Calculated properties

Compound; Symmetry; Case; Functional; Remark; ω_max(Γ) [1/cm]; measured
WRuGe2; Fm-3m; -; DFT-PBE; without LO-TO splitting; 201; -
AlB2-type yttrium diboride; -; under uniaxial strain of +2% in the [112̄0] direction; DFT-PBEsol; without LO-TO splitting; 636; -
tetragonal Ru₂GeHf; P4/mmm, #123; -; DFT-PBEsol; without LO-TO splitting; 237; -
L12 TaCo3; Pm-3m; -; DFT-PBEsol; without LO-TO splitting; 266; -
cubic Ca₃SbCl₃; Pm3̄m, #221; -; DFT (LDA); without LO-TO splitting; 275; -
tetragonal Ta₂Be; I4/mcm, #140; -; PET-OMAD-S (machine-learned potential); without LO-TO splitting; 566; -
NaCl-type lithium iodide; -; ε_biax = +1.5% in the (001) plane; DFT-PBEsol; without LO-TO splitting; 182; LiI (Fm-3m): highest zone-centre phonon = 144 cm⁻¹ (film, far-infrared transmission)
tetragonal Sc₂PC₂; I4/mmm, #139; -; DFT-PBEsol; without LO-TO splitting; 914; -
hexagonal close-packed titanium; -; ε_biax = -2.4% in the (0001) plane; PET-OMAD-S (machine-learned potential); without LO-TO splitting; 217; -
B2 ScRu; Pm3̄m, #221; ε_biax = -1% in the (001) plane; DFT-PBE; without LO-TO splitting; 216; -
HfZrCO; P4/mmm; -; DFT-r2SCAN; without LO-TO splitting; 537; -
hexagonal AgCu₂Sn; P6̄m2, #187; -; PET-OMat-S (machine-learned potential); without LO-TO splitting; 229; -
Ti2CuAl; P3m1; -; PET-MAD-S 1.6 (machine-learned potential); without LO-TO splitting; 301; -
fluorite cadmium(II) fluoride; -; at 10 GPa; PET-OMAD-S (machine-learned potential); without LO-TO splitting; 345; CdF2 (Fm-3m) at ambient pressure: highest zone-centre phonon = 315 cm⁻¹ (300 K, Raman scattering)
tetragonal TiAgCu₂; I4̄m2, #119; -; PET-OMat-S (machine-learned potential); without LO-TO splitting; 243; -
Pt2Si; I4/mmm; at 6 GPa; RPBE; without LO-TO splitting; 337; -